{"formula": "intermetallic MgYAuAg", "case": "(110)-oriented film, thickness ~7 Å, Hg replacing the outermost Ag atoms", "xc": "r²SCAN", "work function [eV]": 3.57}
{"formula": "CuC4H4O4·H2O", "sg": "Pmn21", "xc": "the RPA on the spins' coupling (on r2SCAN+U's orbitals)", "remark": "too small to rank the orders", "lead of parallel spins by the RPA [meV per magnetic atom]": 0.0}
{"formula": "ordered Hf0.5Zr0.5O2", "sg": "No. 7", "case": "W-on-Hf substitution adjacent to a Mg-on-Hf substitution (WHf–MgHf), ordered alloy phase", "xc": "r²SCAN", "remark": "the host may rearrange around Mg_Hf–W_Hf(+2)", "transition level above valence band (+2/+1) [eV]": -0.15}
{"formula": "orthorhombic Ac2In(SH)S4", "sg": "No. 36", "xc": "r²SCAN", "electrons per atom (filled shells, H 1s)": 0.5, "band centre from the valence band top (filled shells, H 1s) [eV]": -5.21, "electrons per atom (filled shells, S 3p)": 4.6, "band centre from the valence band top (filled shells, S 3p) [eV]": -1.93}
{"formula": "In2B3N4As", "sg": "Imm2", "case": "+1.5% biaxial strain in the (001) plane", "xc": "rev-vdW-DF2", "volume [Å³/atom]": 11.9}
{"formula": "cubic Mn2RuSi (manganese ruthenium silicide)", "sg": "No. 216", "xc": "r2SCAN+DMFT at 600 K with a fixed double counting", "magnetic ions' share of the states at the poorer edge of the gap by DMFT, taken as 0 if there is no gap or a wide band sets it [%]": 0.00}
{"formula": "KRb4CuO2Se", "sg": "P4/mmm", "xc": "GGA-PBEsol", "formation energy [eV/atom]": -1.07}
{"formula": "cobalt digermanide (111) (Cmce)/copper(110) (Fm-3m) interface", "xc": "r2SCAN+rVV10", "work of separation [J/m²]": 2.84, "shortest distance across [Å]": 2.40, "contact potential [eV]": 0.434}
{"formula": "monoclinic C16H18FN", "sg": "No. 5", "xc": "r2SCAN+rVV10", "field gradient Vzz (N) [×10²¹ V/m²]": -8.84, "field gradient's asymmetry (N)": 0.06, "quadrupole coupling size (N) [MHz]": 4.37, "highest NQR line (N) [MHz]": 3.34, "field gradient Vzz (F) [×10²¹ V/m²]": 27.3, "field gradient's asymmetry (F)": 0.20}
{"formula": "orthorhombic Ge2ON2", "sg": "No. 38", "xc": "r²SCAN", "formation energy [eV/atom]": -0.61}
{"formula": "cubic indium sesquioxide", "xc": "r2SCANh", "theoretical least direct gap [eV]": 2.50, "experiment": "optical gap = 3.7 eV (roughly, the onset of strong absorption, above a weak onset, at an unstated temperature)"}
{"formula": "cubic intermetallic SrFeAl3", "sg": "No. 221", "xc": "r²SCAN", "field gradient Vzz (Sr) [×10²¹ V/m²]": 0.00, "field gradient Vzz (Fe) [×10²¹ V/m²]": 0.00, "field gradient Vzz (Al) [×10²¹ V/m²]": -5.82, "field gradient's asymmetry (Al)": 0.00, "quadrupole coupling size (Al) [MHz]": 20.6, "highest NQR line (Al) [MHz]": 6.19}
{"formula": "monoclinic ordered In0.6Al0.4P(010) slab", "sg": "No. 8", "case": "6.1 Å thick film", "xc": "r²SCAN", "surface energy [J/m2]": 0.88}
{"formula": "orthorhombic intermetallic NbWRu2Ni2", "sg": "No. 44", "xc": "SevenNet-0 (machine-learned potential)", "volume [Å³/atom]": 13.9}
{"formula": "orthorhombic CaY2O4 (calcium yttrium oxide)", "sg": "No. 62", "case": "(101) surface, O (out of YO) termination above O, Y (out of YO) and Ca, from the bulk band edges", "xc": "r²SCAN", "surface ionization energy [eV]": 5.93}
{"formula": "orthorhombic CsNa2Sn2Cl7 (cesium sodium tin chloride)", "sg": "No. 44", "xc": "r2SCAN+rVV10 shifted to the HSE06 gap", "theoretical onset above band gap [eV]": 0.00, "onset of direct absorption at 10 per μm [eV]": 2.92, "direct absorption at 589 nm [per μm]": 0.00, "efficiency of an ideal solar cell 0.5 μm thick by direct absorption [%]": 17.3}